DFT results

Within HSE06, SrCaIBr₃ [Pc, monoclinic] is found to have a computed minimum direct band gap of 5.03 eV and a computed fundamental gap including spin–orbit effects of 4.80 eV.
CsLiCrO4 [F-43m] was studied in HSE06, where its computed minimum direct band gap equals 4.45 eV.
Within r2SCAN+U, AgMn₃O₆ [P2/m, monoclinic] is found to have a computed minimum direct band gap of 0.99 eV.
CoF₄ [P2₁/c, monoclinic] was studied in r2SCANh, where its computed minimum direct band gap equals 2.08 eV and its calculated density equals 3.66 g/cm3.
Ce2O3 [P-3m1] was studied in HSE06, where its computed minimum direct band gap equals 2.94 eV. As measured, it has a band gap of 2.4 eV.
Within HSE06, Na₂Zn₃As₂Te [P6₃mc, hexagonal] is found to have a computed minimum direct band gap of 1.33 eV.
RaAsS₃ [P2₁/c, monoclinic] was studied in HSE06, where its computed minimum direct band gap equals 3.31 eV and its computed fundamental gap including spin–orbit effects equals 3.31 eV.
double perovskite Cs₂NaBiF₆ was studied in HSE06, where its computed minimum direct band gap equals 6.72 eV.
Within HSE06, Be₂HCl₃ [Cmcm, orthorhombic] is found to have a computed minimum direct band gap of 7.19 eV.
Within r2SCAN, Na₃GdO₃ [P-31m, trigonal] is found to have a computed minimum direct band gap of 3.20 eV.
Within HSE06+D3, Pb₂GeClF₅ [Cm, monoclinic] is found to have a computed minimum direct band gap of 4.66 eV, a calculated density of 6.78 g/cm3 and a signed distance to the hull of all other phases (positive above) of 52 meV atom⁻¹.
Within HSE06, RhSeI [P3m1, trigonal] is found to have a computed minimum direct band gap of 1.38 eV and a computed fundamental gap including spin–orbit effects of 0.28 eV.
Li₂CrO₄ [I-42d, tetragonal] was studied in PBEsol, where its computed minimum direct band gap equals 2.62 eV.
SrCuScS₃ [Cmcm, orthorhombic] was studied in HSE06, where its computed minimum direct band gap equals 2.13 eV.
Mn₂SeS [P-6m2, hexagonal] was studied in HSE06, where its computed minimum direct band gap equals 2.74 eV.
Cd₄I₅Cl [P3m1, trigonal] was studied in HSE06, where its computed minimum direct band gap equals 2.84 eV.
Within HSE06, BePtSe₂ [P4₂/mmc, tetragonal] is found to have a computed minimum direct band gap of 2.22 eV.
alpha-GeSe [Pnma, orthorhombic] was studied in HSE06, where its computed minimum direct band gap equals 0.33 eV. Measurements on it find a smallest direct gap of 1.21 eV (orthorhombic layered, 300 K, photoreflectance).
Within r2SCAN+rVV10, anti-K2NiF4-type Sr₄Sb₂O is found to have a computed minimum direct band gap of 1.42 eV.
Within HSE06, LiF [P6₃/mmc, hexagonal] is found to have a computed minimum direct band gap of 10.40 eV and a calculated density of 2.56 g/cm3. Experiment gives LiF (Fm-3m) a band gap of 13.7 eV (single crystal, optical absorption) and a density of 2.632 g/cm³.
CsNaWO4 [I-4] was studied in HSE06, where its computed minimum direct band gap equals 6.29 eV.
Within HSE06, Ba3Sn6As4S15 [R3m] is found to have a computed minimum direct band gap of 2.17 eV and a computed fundamental gap including spin–orbit effects of 2.09 eV.
Within HSE06, AuScO2 [P63/mmc] is found to have a computed minimum direct band gap of 2.97 eV.
NaBaAlH₆ [F-43m, cubic] was studied in r2SCAN, where its computed minimum direct band gap equals 3.48 eV.
Within HSE06, CsLiAu2 [Pmmn] is found to have a computed minimum direct band gap of 1.20 eV.
Within HSE06, SbBO3 [R3c] is found to have a computed minimum direct band gap of 4.66 eV and a computed fundamental gap including spin–orbit effects of 4.64 eV.
Within HSE06, TlYTe₂ [R-3m, rhombohedral] is found to have a computed minimum direct band gap of 1.91 eV and a computed fundamental gap including spin–orbit effects of 0.88 eV.
Tl₂WO₄ [P-3m1, trigonal] was studied in HSE06, where its computed minimum direct band gap equals 4.64 eV, its calculated density equals 7.37 g/cm3 and its signed distance to the hull of all other phases (positive above) equals 8 meV atom⁻¹. When Tl2WO4 (hexagonal) is measured, the density is 7.854 g/cm³.
RbInSn₂Se₆ [P1, triclinic] was studied in r2SCAN, where its computed minimum direct band gap equals 1.75 eV.
Within HSE06, LiMgBN₂ [R3m, rhombohedral] is found to have a computed minimum direct band gap of 4.19 eV.
Within HSE06, YSeF [P4/nmm, tetragonal] is found to have a computed minimum direct band gap of 1.86 eV.
Within HSE06, RbK₃Pt₂C₄ [P2₁/m, monoclinic] is found to have a computed minimum direct band gap of 1.69 eV.